Computed values

## rhombohedral P3SSc8Te3 (space group R-3m), neutral S(i) defect, 30-atom host supercell
DFT-r2SCAN results
largest shift of a host atom: 0.147 Å

## monoclinic As4Fe (space group C2/m)
r2SCAN+SOC results
remark: The undoped crystal's own electrons and holes change the coefficient by 10 μV/K or more up to 10¹⁸ per cm³ at 300 K, up to 10¹⁹ at 600 K and up to 10²⁰ at 900 K, and the second set's often at heavier doping and lower temperature too. Those values hang on the gap, and on giving electrons and holes the same relaxation time. r2SCAN usually makes a gap too narrow. HSE06 gives these bands a gap of 0.66 eV
undoped conductivity over relaxation time (best conducting, 300 K): 0.060 ×10¹⁸ per Ω m s
undoped conductivity over relaxation time (best conducting, 600 K): 1.3 ×10¹⁸ per Ω m s
undoped conductivity over relaxation time (best conducting, 900 K): 4.8 ×10¹⁸ per Ω m s
undoped conductivity over relaxation time (second, 300 K): 0.023 ×10¹⁸ per Ω m s
undoped conductivity over relaxation time (second, 600 K): 0.50 ×10¹⁸ per Ω m s
undoped conductivity over relaxation time (second, 900 K): 2.1 ×10¹⁸ per Ω m s

## orthorhombic InNi3 (space group Pmmn)
DFT-r2SCAN results
states at the Fermi level per eV per atom of its element (Ni 3d): 0.99
states at the Fermi level per eV per atom of its element (In 5s): 0.058
states at the Fermi level per eV per atom of its element (In 5p): 0.24

## tetragonal Ni4Si2Zr (space group P42/mnm)
DFT-r2SCAN results
electrons per atom (filled shells, Zr 4d): 3.2
band centre from the Fermi level (filled shells, Zr 4d): -2.75 eV
electrons per atom (filled shells, Ni 3d): 8.9
band centre from the Fermi level (filled shells, Ni 3d): -2.27 eV
electrons per atom (filled shells, Si 3p): 3.1
band centre from the Fermi level (filled shells, Si 3p): -4.15 eV

## tetragonal tantalum dioxide (space group I41/a)
DFT-r2SCAN results
volume: 12 Å³/atom
observed: volume 11.31 Å³/atom (diffraction)

## Ag2InGaS4 (space group I-4), Ag vacancy, site 2c at 0 0.5 0.25
DFT-HSE06 results
transition level above valence band (0/-1): 0.10 eV
transition level below conduction band (0/-1): 1.73 eV

## TaPd (space group P4/nmm), (100) surface, 9.8 Å film
DFT-HSE06 results
calculated band gap: 0.0 eV

## orthorhombic AsCa2MgSb (space group Cmc21)
DFT-PBEsol results
bulk modulus: 42 GPa

## SrRhZnIn (space group R3m), Au substituting for Rh, 1 in 8
r2SCAN+SOC results
density of states within about 0.4 eV of the Fermi level: 0.528 states/eV per atom

## MgBe3Te2Se2 (space group Pmn21)
r2SCAN+rVV10 results
calculated least direct gap: 2.95 eV

## HfSe (space group P63/mmc)
DFT-r2SCAN results
formation energy: -1.2 eV/atom

## orthorhombic TiW (space group Cmmm)
DFT-r2SCAN results
net magnetic moment: 0.1 μB/atom